Within LAK, TiSSe4O12 [P-1] (remark: doubtful) is found to have a mean electron mass of 1.23 m_e. MgAuP [P3m1] was studied in DFT-r2SCAN, where its absorption of a small sphere in water (400 to 700 nm) equals 9.4 μm²/μm³ and its absorption of a small sphere in water (700 to 1350 nm) equals 12 μm²/μm³. K on Zn's site in K3Zn2F7 [I4/mmm] was studied in r2SCAN with HSE06 band edges (remark: further charges may be stable), where its zero phonon line (electron capture at charge 0) equals 4.86 eV, its relaxation energy (electron capture at charge 0) equals 1.52 eV, its mean phonon energy (electron capture at charge 0) equals 64 meV, its lower bound on the Huang Rhys factor (electron capture at charge 0) equals 23.7, its classical barrier to nonradiative capture (electron capture at charge 0) equals 1.84 eV and its emission peak if radiative (electron capture at charge 0) equals 3.34 eV. KAgPtF6 [P312] (+1% (0001) biaxial strain) was studied in DFT-r2SCAN, where its onset of strong absorption (10 per μm) equals 2.477 eV, its reflectance at 589 nm equals 7.874 %, its refractive index at 589 nm equals 1.780, its extinction coefficient at 589 nm equals 0.000, its refractive index at 193 nm equals 1.487 and its extinction coefficient at 193 nm equals 0.617. Within DFT-HSE06, In3BP3Sb [P3m1] is found to have a theoretical band gap of 0.00 eV. Rb3DyO3 [C2/m] was studied in r2SCAN+rVV10, where its volume equals 23.3 Å³/atom. Within DFT-r2SCAN, type-II clathrate Ge [Fd-3m] is found to have a mean on site force constant (Ge) of 181 N/m. BaMgAu2 [R-3m] was studied in DFT-PBEsol, where its elastic constant C13 equals 28.52 GPa, its elastic constant C33 equals 63.95 GPa, its elastic constant C44 equals 19.00 GPa, its Poisson's ratio (Hill average) equals 0.300, its longitudinal speed of sound in a polycrystal equals 2.964 km/s and its transverse speed of sound in a polycrystal equals 1.585 km/s. Mg2Pd3Sn [P-3m1] was studied in DFT-r2SCAN, where its elastic constant (C11) equals 190 GPa, its elastic constant (C12) equals 87.4 GPa, its elastic constant (C13) equals 76.0 GPa, its elastic constant (C33) equals 212 GPa, its elastic constant (C44) equals 33.5 GPa and its elastic constant (C14) equals -22.8 GPa. C7H17EuO11 [P-1] was studied in r2SCAN+rVV10 shifted to the HSE06 gap, where its refractive index at long wavelengths equals 1.58, its electronic permittivity equals 2.50, its refractive index at 589 nm equals 1.61, its birefringence at long wavelengths equals 0.121, its birefringence at 589 nm equals 0.140 and its Abbe number equals 22. delafossite ScAgO2 [R-3m] was studied in DFT-HSE06, where its lattice constant a equals 3.224 Å, its lattice constant c equals 18.57 Å, its density equals 5.508 g/cm³, its mean distance to the nearest neighbour equals 2.087 Å and its mean distance from Ag to its 2 nearest neighbours equals 2.075 Å. In the lab, ScAgO2 (R-3m) shows a = 3.211, c = 18.538 Å (3-layer polytype, powder). Within r2SCAN with spin–orbit coupling, electrons in Al2BiAs [I-42d] (remark: The undoped crystal's own electrons and holes change the coefficient by 10 μV/K or more up to 10¹⁸ per cm³ at 900 K, and the second set's often at heavier doping and lower temperature too. Those values hang on the gap, and on giving electrons and holes the same relaxation time. r2SCAN usually makes a gap too narrow. HSE06 gives these bands a gap of 1.08 eV) is found to have a Seebeck coefficient at 300 K (doping 1e+18 per cm³) of -360 μV/K, a Seebeck coefficient at 300 K (doping 1e+19 per cm³) of -227 μV/K, a Seebeck coefficient at 300 K (doping 1e+20 per cm³) of -101 μV/K and a Seebeck coefficient at 300 K (doping 1e+21 per cm³) of -42 μV/K. MnInAlF6 [P312] was studied in r2SCAN+U, where its bulk modulus equals 40 GPa. Within DFT-r2SCAN, Ti3NbNi2 [Fmm2] is found to have a density of states within about 0.2 eV of the Fermi level of 1.068 states/eV per atom. Within LC-ωPBE, GaS [R-3m] is found to have a theoretical band gap of 6.99 eV. When GaS (3-layer polytype, R-3m) is measured, the band gap is 2.55 eV (film, room-temperature photoluminescence). the 1L WS2/Au (111) interface was studied in r2SCAN+rVV10 with HSE06 band edges (remark: this method failed a lab check: a barrier's change between two contacts, against spectra), where its electron barrier equals 0.798 eV and its hole barrier equals 1.268 eV. Ia-3 Sc2O3(100) on Pca21 ZrO2(100) was studied in r2SCAN+rVV10 with HSE06 band edges, where its valence offset (film less substrate) equals 0.342 eV and its conduction offset (film less substrate) equals 0.526 eV. Within r2SCAN+rVV10, Ga2Sn3Bi2 [Pnnm] is found to have an energy of formation of 0.17 eV/atom. Within r2SCAN+rVV10 with HSE06 band edges, CoSi2 (111) [Fm-3m] on a Cu3NbSe4 (110) [P-43m] substrate (remark: this method failed a lab check: a barrier's change between two metals on one substrate) is found to have an electron barrier of 0.83 eV and a hole barrier of 1.32 eV. Within DFT-HSE06, a substitutional Pt impurity at the Si site (Pt_Si) in β-Si3N4 is found to have a transition level above valence band (-2/-3) of 3.64 eV, a transition level below conduction band (-2/-3) of 2.13 eV, a transition level above valence band (-3/-4) of 4.41 eV and a transition level below conduction band (-3/-4) of 1.36 eV. Within DFT (LDA), Mg2ZnSeTe2 [I-4m2] is found to have a mean electron mass of 0.13 m_e. A freestanding sheet of TiMnSe4 [C2/m] (1L) was studied in PET-OMat-S (machine-learned potential) (remark: doubtful: it includes the strain energy of another functional's geometry), where its energy of formation equals -0.78 eV/atom. Sn2Te3 [Pnma] was studied in vdW-DF3-opt2, where its volume equals 32.3 Å³/atom. Y3NiZn2Al3 [P-62m] (+2% strain along the [0001] axis, no transverse cell relaxation) was studied in vdW-DF2, where its density of states within about 0.2 eV of the Fermi level equals 0.736 states/eV per atom, its energy relative to the unstrained cell equals 2.592 meV/atom and its uniaxial stress, positive in tension equals 1.894 GPa. Within DFT-HSE06, LaRu2Si2N [I4/mmm] (+3% uniaxial strain along [110]) is found to have a lowest optical phonon at the zone centre (negative if imaginary) of -50.76 cm⁻¹. a (100)-oriented Fe3Ge surface [Pm-3m] (outermost layer FeGe, subsurface 2 Fe) was studied in DFT-r2SCAN, where its work function equals 4.49 eV. a (101)-oriented V7Sn surface [I4/mmm] (outermost layer a half layer of Sn, subsurface V) was studied in DFT-r2SCAN, where its moment within spheres of topmost atoms (V) equals 1.72 μB. Within DFT-r2SCAN, CsRhMo2O8 [P-3m1] is found to have a shear modulus of 19.6 GPa, a Young's modulus of 49.2 GPa, a Poisson ratio of 0.26, a density of 4.06 g/cm³, a hydrostatic bulk modulus of 24.3 GPa and a universal anisotropy index of 1.6. Li2Mn2As2H [I4/mmm] was studied in DFT-r2SCAN, where its states at the Fermi level per eV per atom of its element (Mn 3d) equals 0.42, its states at the Fermi level per eV per atom of its element (As 4s) equals 0.015, its states at the Fermi level per eV per atom of its element (As 4p) equals 0.37 and its states at the Fermi level per eV per atom of its element (H 1s) equals 0.047. SrIn2O4 [Fd-3m] was studied in DFT-r2SCAN, where its energy of formation equals -2.18 eV/atom. Ba(AsF6)2 [P1] was studied in r2SCAN+rVV10, where its elastic constant (C24) equals 0.1 GPa, its elastic constant (C25) equals 2.1 GPa, its elastic constant (C26) equals 0.1 GPa, its elastic constant (C34) equals 2.1 GPa, its elastic constant (C35) equals -1.4 GPa and its elastic constant (C36) equals -1.1 GPa. Electrons in the conduction band of AuAlTe2 [Ibam] was studied in HSE06 with spin–orbit coupling, where its Seebeck coefficient at 300 K (doping 1e+18 per cm³) equals -311 μV/K, its Seebeck coefficient at 300 K (doping 1e+19 per cm³) equals -134 μV/K and its Seebeck coefficient at 300 K (doping 1e+20 per cm³) equals -36 μV/K.